Computed values

At the DFT (r2SCAN) level, hexagonal SnCuHf in P63mc shows an rms thermal displacement of Hf atoms parallel to c at 298 K of 0.069 angstrom, an rms displacement of Hf perpendicular to c at 298 K of 0.074 angstrom, an rms thermal displacement of Cu atoms parallel to c at 298 K of 0.121 angstrom, an rms displacement of Cu perpendicular to c at 298 K of 0.084 angstrom, an rms thermal displacement of Sn atoms parallel to c at 298 K of 0.080 angstrom and an rms displacement of Sn perpendicular to c at 298 K of 0.070 angstrom.

At the revPBE level, B33 NiZr in Cmcm shows a lattice parameter along the a axis of 3.317 angstrom, a b of 10.053 angstrom and a c lattice constant of 4.098 angstrom. Measurements on it find a = 3.262, b = 9.972, c = 4.103 Å (orthorhombic Cmcm, 300 K, powder XRD, on the paper's own axes).

At the r2SCAN+rVV10 level, cubic AuZn (100)/cubic CaS (100) (remark: this method failed a lab check: work of separation) shows a work of separation of 0.881 J/m².

According to DFT (r2SCAN), TiFeCuGa in F-43m has a mean net atomic charge of Ti from Bader analysis of 1.28 e, a mean net atomic charge of Fe from Bader analysis of -0.51 e, a mean net atomic charge of Cu from Bader analysis of -0.57 e and a mean net atomic charge of Ga from Bader analysis of -0.21 e.

According to r2SCAN+D3(BJ), InTe in R-3m (-2.4% biaxial strain in the (0001) plane) has a perpendicular strain ε⊥ along the (0001) normal of 1.534 %.

According to r2SCAN+rVV10, the (10-1) surface of monoclinic BiZnSr2N in P21/m (Bi termination above Sr) has a surface energy γ of 0.8 J/m².

At the r2SCAN+rVV10 with HSE06 band edges level, Cd(0001) on GaN(11−20) (wurtzite structure) shows a Schottky barrier to the conduction band of 1.26 eV.

According to hybrid DFT (HSE06), MgCd3ZnS3Se2 in P1 (P1 order with 45% unlike pairs) has a mass per unit volume of 4.522 g/cm³, a mean nearest-neighbour distance of 2.476 angstrom, a lattice parameter along the a axis of 7.183 angstrom, a b of 8.240 angstrom and a c lattice constant of 9.251 angstrom.

According to DFT (r2SCAN), monoclinic Al7YN8 in Cm has a specific heat capacity at 300 K of 0.661 J g⁻¹ K⁻¹.

At the DFT (PBEsol) level, triclinic PbAuAsO4 in P-1 shows a lowest Γ-point phonon frequency excluding acoustic modes (imaginary reported as negative) of 39.22 cm⁻¹, an average high-frequency dielectric constant of 5.154 and a static refractive index n(0) averaged over directions of 2.270.

At the r2SCAN+rVV10 level, orthorhombic Mg3Fr2S4 in Ibam shows a hull distance of 0.0 meV atom⁻¹, a mass per unit volume of 4.21 g/cm³ and a formation energy with SOC of -1.609 eV per atom.

At the hybrid DFT (HSE06) level, a cubic Ge (110)/tetragonal Si3Ge (112) [diamond structure (110)] junction (remark: not checked against measurements) shows a valence-band offset (film minus the substrate) of 0.57 eV and a conduction-band offset (film minus the substrate) of 0.44 eV.